formula & space group & case & method & remark & result & experimental value \\
\hline
NaCePu2Se4 & P2/m & - & r2SCAN+rVV10 & - & volume 26.2 Å³ per atom & - \\
AgRuTeO$_{6}$ & P$\bar{3}$1c & at 600 K & DFT-r2SCAN & - & median free path (heat carriers) 10 nm; median speed (heat carriers) 2.5 km/s; median lifetime (heat carriers) 4.1 ps & - \\
C15 ScNi$_{2}$ & - & Y$_\text{Sc}$, 1 in 8 & DFT-PBEsol & - & substitution energy 0.34 eV & - \\
RbNa3Be4Cl12 & R32 & - & r2SCAN+rVV10 & - & computed band gap 6.12 eV & - \\
CsNa$_{8}$B$_{21}$O$_{36}$ & I$\bar{4}$ & Na$_\text{i}$ & r2SCAN with HSE06 band edges & further charges may be stable & unpaired electrons (charge +1) 0.00; unpaired electrons (charge 0) 1 & - \\
K2NaInP2 & Ibam & - & r2SCAN+rVV10 & - & isochoric specific heat at 298 K 0.510 J/(g K) & - \\
SrScIrO$_{6}$ & P312 & at 600 K & DFT-r2SCAN & metallic, and in good metals electrons carry most of the heat; the lattice part leaves out scattering by electrons, so may be too high & lattice thermal conductivity within one 100 nm grain (a) 1.6 W/(m K); lattice thermal conductivity within one 100 nm grain (b) 1.6 W/(m K); lattice thermal conductivity within one 100 nm grain (c) 1.1 W/(m K) & - \\
Gd2OS2 & P21/c & - & DFT-r2SCAN & - & Curie Weiss temperature -18 K & - \\
FePd$_{2}$Se$_{2}$ & Ibam & double counting: fixed, bands: pbesol, kelvin: 600 & PBEsol+DMFT at 600 K with a fixed double counting & - & magnetic ions' share of the states at the poorer edge of the gap by DMFT, taken as 0 if there is no gap or a wide band sets it 0.00 % & - \\
Al$_{0.82}$Si$_{0.18}$O$_{x}$N$_{y}$ glass (N/(N+O) = 0.5) & - & - & r2SCAN+rVV10 & a learned potential made the glass & electronic dielectric constant 3.51; static dielectric constant 10.1 & - \\
In3Al6BC2 & C2/m & - & DFT-r2SCAN & - & volume 16.8 Å³ per atom & - \\
red lead (Pb$_{3}$O$_{4}$) & P4$_{2}$/mbc & C$_\text{i}$ & r2SCAN, against HSE06's band edges & - & defect's deepest level, from the nearer band edge 0.89 eV & - \\
ScCr6Si6 & P6/mmm & - & DFT-r2SCAN & - & magnetic moment 0.00 μB per atom & - \\
FeB2 & Pnma & at 20 GPa & PBE0 & - & computed band gap 1.86 eV & - \\
Ta$_{12}$O$_{29}$(AsO$_{4}$) & C2 & - & DFT-r2SCAN & - & volume 13.7 Å³ per atom & - \\
Cs$_{4}$SrH$_{6}$ & R$\bar{3}$c & - & r2SCAN + spin-orbit coupling & - & r2SCAN gap with the coupling 3.40 eV & - \\
La2Pd2Pt & Immm & - & DFT-r2SCAN & - & elastic constant (C11) 121 GPa; elastic constant (C12) 75.1 GPa; elastic constant (C13) 79.7 GPa; elastic constant (C22) 116 GPa; elastic constant (C23) 59.2 GPa; elastic constant (C33) 150 GPa & - \\
wolframite-type indium vanadate(010) slab & - & 2 O termination above In, from the bulk band edges & DFT-HSE06 & - & surface ionization energy 7.71 eV & - \\
Ta$_{2}$Co$_{3}$Ni & R$\bar{3}$m & - & DFT-r2SCAN & - & volume 12.8 Å³ per atom & - \\
Cu2SiSeS2 & Imm2 & Cu on Si's site & r2SCAN with HSE06 band edges & further charges may be stable & transition level above valence band (0/-1) 0.10 eV; transition level below conduction band (0/-1) 1.16 eV & - \\
Co$_{3}$MnO$_{8}$ & R$\bar{3}$m & - & r2SCAN+U+rVV10 & - & formation energy -1.04 eV per atom & - \\
Li$_{2}$LaAtO$_{6}$ & R$\bar{3}$ & - & DFT-r2SCAN & - & electron mass (in the ab plane) 1.7 m_e; electron mass (along c) 0.92 m_e & - \\
hafnium oxide (HfO$_{2}$) & Pca2$_{1}$ & Zr$_\text{Hf}$–Ta$_\text{Hf}$ & DFT-r2SCAN & some electrons of Ta_Hf–Zr_Hf(-4) may be the host's own; some electrons of Ta_Hf–Zr_Hf(-5) may be the host's own; Ta_Hf–Zr_Hf(-5) may not be converged & transition level above valence band (-4/-5) 4.80 eV & - \\
Mg3Nb2O8 & C2/m & - & HISS & - & computed band gap 6.93 eV & - \\
matlockite-type strontium fluorobromide & - & - & DFT-r2SCAN & - & shear modulus 23.0 GPa; Young's modulus 58.3 GPa; Poisson ratio 0.27; density 4.70 g/cm³; hydrostatic bulk modulus 40.1 GPa; universal anisotropy index 1.3 & bulk modulus 51 GPa \\
AgSnP$_{14}$ & Pnma & - & DFT-r2SCAN & - & mean Bader basin volume (Ag) 22.4 Å³; mean Bader basin volume (Sn) 28.6 Å³; mean Bader basin volume (P) 21.4 Å³ & - \\
HfZr3Zn2 & P4/mmm & - & DFT-r2SCAN & - & mean Bader charge (Hf) 0.04 e; mean Bader charge (Zr) 0.73 e; mean Bader charge (Zn) -1.11 e & - \\
samarium oxymolybdate (Sm$_{2}$MoO$_{6}$) & C2/c & - & DFT-r2SCAN & 4f levels left out & energy above hull 0.0 meV/atom; density 6.73 g/cm³ & - \\
crystalline CuPt electrode on a-ZrO$_{2}$, interfacial oxygen 4.5 nm⁻² & - & - & DFT-r2SCAN & a learned potential made the glass; this method failed its lab check & effective work function 5.793 eV & - \\
BaNiZn$_{2}$ & Cmcm & - & DFT-r2SCAN & - & phonon energy below which half of the resistivity at 77 K lies 10 meV & - \\
Rb$_{6}$PdGe$_{4}$Cl$_{24}$(001) slab & Cm & - & r2SCAN+rVV10 & - & surface energy 0.08 J/m² & - \\
MgMnSnO$_{4}$ & Imma & - & r2SCAN+U & - & formation energy -2.31 eV per atom & - \\